How well do first-principles methods describe 1T-TiCl2?

### Formation energy
| source | value | notes |
|---|---|---|
| RPBE | -1.391 eV/atom | calculated |
| PET-OMATPES (a learned potential that was trained on r2SCAN), at its own relaxed structure and not DFT's | -1.741 eV/atom | calculated |
| MACE-MPA-0 (a learned potential that was trained on PBE), at its own relaxed structure and not DFT's | -1.454 eV/atom | calculated |
| MS2 | -1.71 eV/atom | calculated |
| HSEsol | -1.832 eV/atom | calculated |
| rVV10 | -1.634 eV/atom | calculated |
| rev-vdW-DF2 | -1.625 eV/atom | calculated |
| revPBE+D3 | -1.513 eV/atom | calculated |
| hybrid DFT (HSE06) | -1.835 eV/atom | calculated |
| DFT-LDA | -1.746 eV/atom | calculated |
| PBE+D3 | -1.543 eV/atom | calculated |
| DFT (r2SCAN) | -1.803 eV/atom | calculated |
| DFT (PBE) | -1.476 eV/atom | calculated |
| DFT (PBEsol) | -1.558 eV/atom | calculated |
| expt. | -513.8 kJ/mol, or -1.775 eV/atom | formation enthalpy, 298 K |
| expt. | -515.5 kJ/mol, or -1.781 eV/atom | formation enthalpy, assessment of solution and chlorination calorimetry |
| expt. | -515.47 kJ/mol, or -1.7808 eV/atom | formation enthalpy, single crystal, 298.15 K, reaction calorimetry |
| expt. | -515.7 kJ/mol, or -1.782 eV/atom | formation enthalpy, 298 K |

### Lattice constant a
| source | value | notes |
|---|---|---|
| rev-vdW-DF2 | 3.258 Å | calculated |
| hybrid DFT (HSE06) | 3.7 Å | calculated |
| PBE0 | 3.701 Å | calculated |
| DFT (PBE) | 3.443 Å | calculated |
| r2SCAN+rVV10 | 3.571 Å | calculated |
| vdW-DF-cx | 3.228 Å | calculated |
| rVV10 | 3.465 Å | calculated |
| PBE+D3 | 3.258 Å | calculated |
| DFT (r2SCAN) | 3.612 Å | calculated |
| DFT-LDA | 3.179 Å | calculated |
| DFT (PBEsol) | 3.213 Å | calculated |
| vdW-DF3-opt2 | 3.248 Å | calculated |
| r2SCAN0 | 3.721 Å | calculated |
| r2SCAN+D3 | 3.573 Å | calculated |
| expt. | 3.561 Å | - |

### Néel temperature
| source | value | notes |
|---|---|---|
| r2SCAN+U+rVV10 | 19 K | calculated |
| expt. | 85 K | CdI2 type, suggested by susceptibility |
| expt. | 100 K | approximate |

### Lattice constant c
| source | value | notes |
|---|---|---|
| vdW-DF3-opt2 | 6.233 Å | calculated |
| r2SCAN+D3 | 5.881 Å | calculated |
| r2SCAN+D4 | 5.972 Å | calculated |
| HSEsol | 6.331 Å | calculated |
| DFT (r2SCAN) | 6.131 Å | calculated |
| PBE0 | 6.742 Å | calculated |
| optB88-vdW | 6.076 Å | calculated |
| vdW-DF-cx | 6.347 Å | calculated |
| DFT (PBE) | 7.099 Å | calculated |
| DFT (PBEsol) | 6.795 Å | calculated |
| hybrid DFT (HSE06) | 6.765 Å | calculated |
| PBE+D3 | 6.253 Å | calculated |
| r2SCANh | 6.097 Å | calculated |
| DFT-LDA | 6.192 Å | calculated |
| expt. | 5.875 Å | - |
| expt. | 5.88 Å | CdI2 type (C6) |
| expt. | 5.87 Å | CdI2 type |

### Density
| source | value | notes |
|---|---|---|
| r2SCAN+U+rVV10 | 2.86 g/cm³ | calculated |
| HSE06+D3 | 3.05 g/cm³ | calculated |
| DFT (r2SCAN) | 2.84 g/cm³ | calculated |
| r2SCAN+rVV10 | 3.03 g/cm³ | calculated |
| expt. | 3.13 g/cm³ | 298 K, printed as relative density |
| expt. | 3.1 g/cm³ | - |
| expt. | 3.15 g/cm³ | CdI2 type, high-temperature modification, powder, X-ray density |
| expt. | 3.06 g/cm³ | CdI2 type, X-ray diffraction |